DFT results

Task: estimate the GGA-PBEsol result for rhombohedral MnTiO$_3$ (R3c, No. 161).
Answer: maximum on-site magnetic moment 3.74 Bohr magnetons, J$_s$ 0.00 T and energy of the lowest non-ferromagnetic order relative to the ferromagnetic state -115 meV per magnetic atom
When it is measured, the ordered moment is 3.9 μB (for Mn, at 2 K, by neutron diffraction).

Task: estimate the GGA-PBE result for low-temperature LaIr$_2$Si$_2$.
Answer: DOS within ~0.2 eV of E$_F$ 0.385 states/eV per atom

Task: estimate the r²SCAN+U result for triclinic Li$_5$Fe$_3$F$_{12}$ (P1, No. 1).
Answer: atomic volume 10.3 A^3/atom

Q: What does GGA-PBEsol give for TiGeO4 (P2/c)?
A: The heat of formation is -2.41 eV per atom.

Task: estimate the HSE result for rhombohedral Ba(N$_3$)$_2$ (R$\bar{3}$m, No. 166) (remark: without LO-TO splitting).
Answer: highest-frequency Γ mode without LO–TO splitting 2239 cm^-1

Task: estimate the HSE03 result for wurtzite BN.
Answer: calculated minimum direct band gap 9.694 eV
When BN (hexagonal (layered), P63/mmc) is measured, the smallest direct gap is 6.42 eV (film, 300 K, photocurrent excitation spectroscopy).

Q: What does LDA give for zinc-blende BeSe (F-43m)?
A: The atomic volume is 16.5 A^3/atom.

Q: What does r²SCAN+rVV10 give for CsPd5BiS2 (Amm2)?
A: The transport spin polarisation P$_t$ (negative for minority spin) is 0.0 %, the rms electron velocity at the Fermi level is 5.37 10⁵ m/s, the smallest principal value of the plasma frequency tensor is 0.23 eV, the ρλ product is 21.8 10⁻¹⁶ Ω m², the best-axis ρλ product is 14.3 10⁻¹⁶ Ω m² and the plasma frequency maximized over polarization directions is 4.41 eV.

Task: estimate the r²SCAN+U+rVV10 result for monoclinic Cs$_2$CoMoCl$_6$ (P2/c, No. 13).
Answer: crystal density 3.76 g/cm3 and E$_{hull}$ (compound itself excluded from the hull) 86 meV per atom

Q: What does PBE force theorem give for NbCo4Pt5 (Pmmm) (transition: Curie)?
A: The Curie–Weiss temperature from the magnetic force theorem is 978 K, the magnon bandwidth W (force theorem) is 586 meV and the coefficient D of the long-wavelength magnon dispersion ħω ≈ Dq² from the force theorem is 494 meV Å².

Task: estimate the r²SCAN+rVV10 result for orthorhombic Rb$_2$LiVS$_4$ (Fddd, No. 70).
Answer: calculated E$_{gap}$ 1.80 eV

Task: estimate the PBE+D3(BJ) result for NaCl-type BaS (+2.4% equibiaxial strain in (001), other strain components zero).
Answer: softest optical mode frequency at q = 0 (negative if unstable) 123.7 cm^-1

Task: estimate the r²SCAN result for rhombohedral Li$_2$NiRu$_3$Si$_2$ (R$\bar{3}$m, No. 166).
Answer: heat of formation -0.31 eV per atom

Q: What does HSE06@PBE give for the (10-10) surface of wurtzite ZnS (P63mc) (13.1 Å film)?
A: The surface ionization potential is 6.78 eV.
Measurements on ZnS (phase not stated) find a surface ionisation energy of 7.5 eV (photothreshold).

Task: estimate the PBE+D3(BJ) result for a sheet of Pt4Tl2Bi3I3 (Cm) (2 layers).
Answer: cleavage energy 0.59 J m⁻²

Q: What does GGA-PBE give for cubic LaGa$_6$ (Pm$\bar{3}$m, No. 221)?
A: The heat of formation is 0.25 eV per atom.